LaYCoNiSe6 (R3); AM05; volume: 19.8 Å³/atom
Ba₃Fe₂O₅ (Immm); r2SCAN+U; volume: 16.9 Å³/atom
Na₂PdO₃ (C2/m); r2SCAN; volume: 11.0 Å³/atom
BeSrCaFeO₆ (F-43m); OFR2; volume: 12.4 Å³/atom
FeCo3Ge (R-3m); r2SCAN; volume: 11.4 Å³/atom
LaAsO₄ (I4₁/a); PBEsol; volume: 13.1 Å³/atom
NbV₂P (Cmcm), -3% biaxial strain in the (001) plane; PBEsol; volume: 13.3 Å³/atom
CsSr₄YAs₄ (P6₃/mmc); r2SCAN; volume: 36.7 Å³/atom
SrCu₄As₂ (R-3m); r2SCAN; volume: 16.8 Å³/atom; vs experiment: volume 17.08 Å³/atom (diffraction)
C₄O₂S₄ (P2₁/c), at 1.5 GPa; r2SCAN+D3(BJ)-ATM; volume: 15.3 Å³/atom; vs experiment: C4O2S4 (P21/c) at ambient pressure: volume 17.27 Å³/atom (293 K, diffraction)
Nb₂VTe₄ (C2/m); r2SCAN; volume: 24.4 Å³/atom
Nb6VRh (I4/mmm); r2SCAN; volume: 16.9 Å³/atom
Na₂BiPuSe₄ (P2/m); r2SCAN+rVV10; volume: 26.4 Å³/atom
C12H13N3S (P-1); r2SCAN+rVV10; volume: 9.4 Å³/atom
La₂CBr₂ (R-3m); r2SCAN+rVV10; volume: 28.1 Å³/atom
ordered GaP₀.₂As₀.₈ (R-3m); PBEsol; volume: 18.2 Å³/atom
KRhBr₄ (C2/c); r2SCAN+rVV10; volume: 31.0 Å³/atom
Ag₃AsO₄ (P-43n), +3% biaxial strain in the (001) plane; r2SCAN; volume: 14.7 Å³/atom; vs experiment: unstrained Ag3AsO4 (P-43n): volume 14.31 Å³/atom (diffraction)
RbUV₂O₈ (P-3m1); r2SCAN+U; volume: 18.9 Å³/atom
Zr₈PdPt₇Sn₂Ge₂Si₄ (Cm); r2SCAN; volume: 19.8 Å³/atom
La₅Cu₄Al (P4/mmm); HSE06; volume: 25.5 Å³/atom
Nb3MoRu2 (Cmmm), -1.5% biaxial strain in the (001) plane; HSE06; volume: 15.5 Å³/atom
YGaCl₄ (C2/c); r2SCAN+rVV10; volume: 28.5 Å³/atom
ordered Hf₀.₂₅Ti₀.₇₅C (Pm-3m); r2SCAN; volume: 10.8 Å³/atom
VW₃C₄ (P6₃/mmc); r2SCAN; volume: 10.0 Å³/atom
CaZn2In (P4/mmm); PBEsol; volume: 20.8 Å³/atom
hexagonal C40 TiSi₂; r2SCAN; volume: 14.0 Å³/atom; vs experiment: TiSi2 (Fddd): volume 14.14 Å³/atom (diffraction)
Y₆GeSe₅ (C2/m); r2SCAN; volume: 24.3 Å³/atom
ordered Ti₀.₂₅Hf₀.₇₅B (Pmm2); optB86b-vdW; volume: 12.3 Å³/atom
EuBr₂ (P-3m1); r2SCAN+rVV10; volume: 35.3 Å³/atom
AgIrS2 (R-3m); r2SCAN; volume: 19.6 Å³/atom
MgCdZn₂S₄ (P-42m), +2% biaxial strain in the (001) plane; r2SCAN; volume: 22.0 Å³/atom